DFT results

Q: What does B3LYP give for hexagonal Te2Se (P6_3mc) (P63mc starting geometry)?
A: The calculated smallest direct gap is 1.271 eV.

Task: estimate the HSE result for neutral V_In in monoclinic In2Ga3PAs4 (Cm) (pure-element reservoirs, 30-atom supercell) (remark: doubtful: it includes the strain energy of another functional's geometry).
Answer: defect formation energy 4.33 eV

Task: estimate the HSE result for monoclinic Mg2HgZn2Se5 (C2).
Answer: energy of formation -0.97 eV/atom

Q: What does r2SCAN+rVV10 give for ThTe3 (P21/m) (at 600 K)?
A: The frequency below which heat is carried in 100 nm grains (50%) is 31 cm-1 and the frequency below which heat is carried in 100 nm grains (90%) is 85 cm-1.

Task: estimate the r2SCAN+rVV10 result for BaIrO5 (P-1).
Answer: density 7.20 g/cm³, energy above competing phases 125 meV/atom and cohesive energy 4.78 eV/atom

Q: What does HSE give for cubic Li3TaTe4 (P-43m)?
A: The calculated band gap is 2.43 eV.

Task: estimate the r²SCAN result for orthorhombic Mg3GaAs3 (Pnma).
Answer: electrons per atom (filled shells, Ga 4s) 1.1, band centre from the valence band top (filled shells, Ga 4s) -7.67 eV, electrons per atom (filled shells, Ga 4p) 2.1, electrons per atom (filled shells, As 4s) 1.7, band centre from the valence band top (filled shells, As 4s) -10.64 eV and electrons per atom (filled shells, As 4p) 4.5

Q: What does r²SCAN give for orthorhombic Rh2Al (Cmcm)?
A: The states at the Fermi level per eV per atom of its element (Rh 4d) is 0.89 and the states at the Fermi level per eV per atom of its element (Al 3p) is 0.11.

Q: What does r²SCAN give for orthorhombic V2O5 (Fdd2)?
A: The field gradient Vzz (V) is -2.70 ×10²¹ V/m², the field gradient's asymmetry (V) is 0.35, the quadrupole coupling size (V) is 3.40 MHz and the highest NQR line (V) is 0.718 MHz.
Experiment gives V2O5 (Pmmn) a field gradient asymmetry of 0.04 (for V, by nuclear magnetic resonance, on a single crystal) and a quadrupole coupling of 0.805 MHz (for V, for ⁵¹V, by nuclear magnetic resonance, on a single crystal).

Q: What does r2SCAN+D3(BJ) give for rhombohedral K2SnTeO6 (R3) (remark: doubtful)?
A: The hole mass (harmonic mean over directions) is 6.177 m_e.

Q: What does r²SCAN give for K2RhOs3O12 (R-3m)?
A: The states at the Fermi level per eV per atom of its element (Rh 4d) is 0.41, the states at the Fermi level per eV per atom of its element (Os 5d) is 0.97 and the states at the Fermi level per eV per atom of its element (O 2p) is 0.24.

Task: estimate the r2SCAN+U result for BaFe2(PO4)2 (P1).
Answer: elastic constant (C45) -1.7 GPa, elastic constant (C46) 7.3 GPa and elastic constant (C56) -4.5 GPa

Task: estimate the vdW-DF-cx result for orthorhombic Ba3ZnAlSn2 (Imm2).
Answer: density of states within about 0.2 eV of the Fermi level 0.629 states/eV per atom

Q: What does r2SCAN+SOC give for tetragonal LaTaVGe2 (I-4m2)?
A: The orbital moments (spins along [110], V) is -0.056 μB, the orbital moments (spins along [1 −1 0], Ta) is 0.018 μB and the orbital moments (spins along [1 −1 0], V) is -0.058 μB.

Task: estimate the r²SCAN result for cubic Co4InS8 (F-43m).
Answer: states at the Fermi level per eV per atom of its element (Co 3d) 1.10, states at the Fermi level per eV per atom of its element (In 5s) 0.002, states at the Fermi level per eV per atom of its element (In 5p) 0.053 and states at the Fermi level per eV per atom of its element (S 3p) 0.77

Task: estimate the r²SCAN result for the tetragonal TiSi2 (116) surface (I4_1/amd) (remark: on (116), next to Si and Ti).
Answer: energy of H2's fragments side by side in r2SCAN -0.63 eV

Task: estimate the r²SCAN result for the tetragonal MgLaZnIn2 (100) surface (I-4m2) (t_film = 9.0 Å).
Answer: density of states within about 0.2 eV of the Fermi level 0.598 states/eV per atom

Task: estimate the r²SCAN result for rhombohedral Ag6GeF12 (R-3).
Answer: elastic constant (C15) -1.3 GPa

Task: estimate the r2SCAN+rVV10 result for a-Si0.5Al0.25P0.25O2 (remark: a learned potential made the glass).
Answer: density 2.41 g/cm³

Task: estimate the r2SCAN+U result for triclinic Mn3CrP6Te2O24 (P1).
Answer: field gradient Vzz (Cr) 3.46 ×10²¹ V/m², field gradient's asymmetry (Cr) 0.99, quadrupole coupling size (Cr) 12.5 MHz and highest NQR line (Cr) 7.22 MHz

Task: estimate the r2SCAN+rVV10 result for monoclinic PbIn2NpBr8 (P2/m).
Answer: hole mass (at 18° from the normal to the ab plane) 0.72 m_e, hole mass (along b) 1.6 m_e and hole mass (at 18° from a) 2.3 m_e

Task: estimate the r2SCAN+rVV10 shifted to the HSE06 gap result for triclinic C18H10Cl4N2 (P-1).
Answer: refractive index at 589 nm (at 29° from a) 1.81, refractive index at 589 nm (at 18° from c) 1.99 and refractive index at 589 nm (at 29° from b) 2.11

Task: estimate the r2SCAN+U result for triclinic LiCr2TiO6 (P1).
Answer: effective density of valence states at 300 K 9.7e+19 per cm³, distance to the next valence band of its spin 0.18 eV and distance to the valence top of the other spin 1.34 eV

Task: estimate the r²SCAN result for NASICON-type KSn2(PO4)3.
Answer: rms displacement along one axis at 0 K (K) 0.070 Å, rms displacement along one axis at 0 K (Sn) 0.031 Å, rms displacement along one axis at 0 K (P) 0.039 Å and rms displacement along one axis at 0 K (O) 0.060 Å